{"formula": "K2ZnI4", "sg": "P21/m", "xc": "a hybrid's calculation of manganese's light (HSE06 ΔSCF on r²SCAN+U's structure, scaled to measurement)", "energy of Mn²⁺'s emission [eV]": 2.19}
{"formula": "Cs2MgCdF6", "sg": "Fm-3m", "xc": "a hybrid's calculation of manganese's light (HSE06 ΔSCF on r²SCAN+U's structure, scaled to measurement)", "energy of Mn²⁺'s emission [eV]": 2.25}
{"formula": "orthorhombic CaZrO3", "sg": "Pnma", "xc": "a hybrid's calculation of manganese's light (HSE06 ΔSCF on r²SCAN+U's structure, scaled to measurement)", "energy of Mn²⁺'s emission [eV]": 1.882}
{"formula": "tetragonal CaO2Sr", "sg": "#123", "xc": "a hybrid's calculation of manganese's light (HSE06 ΔSCF on r²SCAN+U's structure, scaled to measurement)", "energy of Mn²⁺'s emission [eV]": 2.18}
{"formula": "ZnAl2S4", "sg": "Fd-3m", "xc": "a hybrid's calculation of manganese's light (HSE06 ΔSCF on r²SCAN+U's structure, scaled to measurement)", "energy of Mn²⁺'s emission [eV]": 2.073}
{"formula": "monoclinic F8Sb2Zn", "sg": "#12", "xc": "a hybrid's calculation of manganese's light (HSE06 ΔSCF on r²SCAN+U's structure, scaled to measurement)", "energy of Mn²⁺'s emission [eV]": 2.165}
{"formula": "monoclinic MgCl2·2H2O", "sg": "#12", "xc": "a hybrid's calculation of manganese's light (HSE06 ΔSCF on r²SCAN+U's structure, scaled to measurement)", "energy of Mn²⁺'s emission [eV]": 1.86}
{"formula": "monoclinic B18Hg2Mg10O39", "sg": "#8", "xc": "a hybrid's calculation of manganese's light (HSE06 ΔSCF on r²SCAN+U's structure, scaled to measurement)", "energy of Mn²⁺'s emission [eV]": 2.31}
{"formula": "CaLaGaHfO6", "sg": "Pc", "xc": "a hybrid's calculation of manganese's light (HSE06 ΔSCF on r²SCAN+U's structure, scaled to measurement)", "energy of Mn²⁺'s emission [eV]": 2.12}
{"formula": "Zn3In2F8", "sg": "R-3m", "xc": "a hybrid's calculation of manganese's light (HSE06 ΔSCF on r²SCAN+U's structure, scaled to measurement)", "energy of Mn²⁺'s emission [eV]": 2.041}
{"formula": "rhombohedral CaO5Sr4", "sg": "#166", "xc": "a hybrid's calculation of manganese's light (HSE06 ΔSCF on r²SCAN+U's structure, scaled to measurement)", "energy of Mn²⁺'s emission [eV]": 2.124}
{"formula": "orthorhombic BaO3Zn2", "sg": "#71", "xc": "a hybrid's calculation of manganese's light (HSE06 ΔSCF on r²SCAN+U's structure, scaled to measurement)", "energy of Mn²⁺'s emission [eV]": 1.635}
{"formula": "orthorhombic CdCl4Li2", "sg": "#74", "xc": "a hybrid's calculation of manganese's light (HSE06 ΔSCF on r²SCAN+U's structure, scaled to measurement)", "energy of Mn²⁺'s emission [eV]": 1.986}
{"formula": "monoclinic BaCaF7Ga", "sg": "#13", "xc": "a hybrid's calculation of manganese's light (HSE06 ΔSCF on r²SCAN+U's structure, scaled to measurement)", "energy of Mn²⁺'s emission [eV]": 2.382}